- CdNi2TeO6 (R3): r²SCAN+U energy above hull 8 meV/atom, density 6.66 g/cm³, formation energy with spin-orbit coupling -1.294 eV/atom
- Sc2Cu17 (P6_3/mmc): r²SCAN magnetic moment 0.00 μB/atom
- Zr3Ni3As4 (I-43d): r²SCAN gap slope with pressure 5.3 meV/GPa, calculated gap slope with log volume -0.80 eV, calculated least direct gap slope with log volume -1.60 eV, hydrostatic bulk modulus 150 GPa
- monoclinic RbH2PO4 (P21/c): r²SCAN mean Bader charge (Rb) 0.91 e, mean Bader charge (H) 0.67 e, mean Bader charge (P) 3.87 e, mean Bader charge (O) -1.53 e
- Sr2Mn(BO3)2 (C2/m): HSE calculated band gap 4.81 eV
- Hf2MoAl (P4/mmm): r²SCAN interband ε2 (0.5 eV) 38, interband ε2 (0.75 eV) 27, interband ε2 (1 eV) 20, interband ε2 (1.25 eV) 19, interband ε2 (1.5 eV) 19, interband ε2 (2 eV) 19
- BaSrAs2 (P-62m), T/K = 300: r²SCAN+rVV10 frequency below which heat is carried (50%) 39 cm-1, frequency below which heat is carried (90%) 101 cm-1
- anti-Ruddlesden-Popper Sr4Sb2O: r²SCAN+rVV10 shifted to the HSE06 gap refractive index at long wavelengths 2.69, electronic permittivity 7.24, refractive index at 589 nm 3.14, birefringence at long wavelengths 0.081, birefringence at 589 nm 0.103, onset of direct absorption at 1 per μm 1.70 eV
- Sc3In3Ga2N8 (Cm), neutral In-on-Ga antisite (5-fold site), 48-atom cell, from the pure elements: LDA (remark: doubtful: it includes the strain energy of another functional's geometry) formation energy 0.39 eV
- HfO2 (P42/nmc): HSE calculated smallest direct gap 6.409 eV [experimental value: HfO2 (monoclinic, P21/c): smallest direct gap 5.61 eV (powder, 300 K, diffuse reflectance)]
- Fe0.43Co0.32B0.25 metallic glass: r²SCAN (remark: a learned potential made the glass) density 7.66 g/cm³
- FeN (F-43m): r²SCAN bulk modulus 168 GPa [experimental value: FeN (P63/mmc): bulk modulus 185 GPa (single crystal, single-crystal synchrotron XRD in a diamond anvil cell)]